DFT results

## Ca3Mn2O7 (Cmcm)
HSE06 hybrid DFT results
calculated band-gap energy: 2.69 eV
measured: Ca3Mn2O7 (Cmc21): band gap = 1.29 eV (polycrystal, 295 K, diffuse reflectance)

## (110) Rb4Fe2S5 surface (P-1), outermost layer Rb, subsurface 2 Rb, from the bulk band edges
r2SCAN+rVV10 results
valence band maximum below the vacuum level: 3.59 eV

## ScPb2BiO6 (P21/c)
DFT (PBEsol) results
minimum optical phonon frequency ω_min at the Γ point (imaginary modes negative): 31.25 1/cm

## (0001) Zr5MnSb3 surface (P-62m), outermost layer Zr3Sb3, subsurface 2 Zr
r2SCAN meta-GGA results
workfunction: 4.04 eV

## CsCl-type ScRu
r2SCAN meta-GGA results
spectral reflectance R(λ) at 450 nm: 40 %
spectral reflectance R(λ) at 550 nm: 39 %
spectral reflectance R(λ) at 633 nm: 28 %
spectral reflectance R(λ) at 650 nm: 27 %

## B4TeO8 (C2/c)
r2SCAN meta-GGA results
single-crystal elastic constant C46: 7.3 GPa

## CdInVF6 (C2)
r2SCAN+U results
NN V–F separation: 1.94 Å
NN Cd–F separation: 2.23 Å
NN In–F separation: 2.70 Å

## LiYMo3O8 (P3m1)
r2SCAN+U and HSE06 results
electronic dielectric constant: 5.11
ionic part of the relative permittivity: 13.9
n: 2.26
birefringence Δn: 0.530
R (below E_g): 0.150
electronic part of the polarisability (α_el): 22.1 Å³ per formula unit

## NbCo2Ir (P4/mmm)
r2SCAN + SOC results
spin magnetisation: 0.36 T

## Sc2FePt9 (P4/mmm)
r2SCAN meta-GGA results
single-crystal elastic constant C11: 323 GPa
single-crystal elastic constant C12: 179 GPa
single-crystal elastic constant C13: 182 GPa
single-crystal elastic constant C33: 323 GPa
single-crystal elastic constant C44: 122 GPa
single-crystal elastic constant C66: 117 GPa

## Ca3Ta4O12F2 (R-3m)
r2SCAN meta-GGA results
calculated smallest direct gap: 4.27 eV
calculated band-gap energy (incl. SOC): 3.92 eV

## Ga7P2As3Sb2 (Cm), external pressure of 2 GPa
r2SCAN-L results
median ħω of optical transitions: 3.943 eV

## Ca3HfZr2N6 (C2/m)
r2SCAN meta-GGA results
number of electrons in occupied 5d states per Hf atom: 2.0
VBM-referenced center of mass of the occupied Hf 5d partial DOS: -2.84 eV
number of electrons in occupied 4d states per Zr atom: 2.1
VBM-referenced center of mass of the occupied Zr 4d partial DOS: -2.83 eV
number of electrons in occupied 2p states per N atom: 4.4
VBM-referenced center of mass of the occupied N 2p partial DOS: -2.19 eV

## La8Ni2Ru (C2/m)
r2SCAN meta-GGA results
magnetic moment per atom: 0.09 μB per atom

## NaAuSe2 (P2_1/c)
r2SCAN shifted to the HSE06 gap results
calculated absorption onset energy minus bandgap: 0.17 eV
photon energy at which the direct absorption coefficient reaches 10 μm⁻¹: 1.96 eV
direct absorption coefficient at 589 nm: 17 per μm
maximum theoretical PV efficiency for a 0.5-micrometer-thick absorber (direct absorption only): 24.4 %

## RbSr4(BO3)3 (Ama2), at 600 kelvin
r2SCAN meta-GGA results
lattice thermal conductivity κ_L: 0.92 W/m-K
lattice contribution to thermal conductivity in the isotopically pure limit: 0.93 W/m-K
lattice contribution to the thermal conductivity with 100 nm grains: 0.87 W/m-K
lattice thermal diffusivity (D_lat): 0.34 mm²/s
C_V: 2.68 MJ/(m³ K)
heat-capacity-weighted anharmonic linewidth (% of frequency): 7.3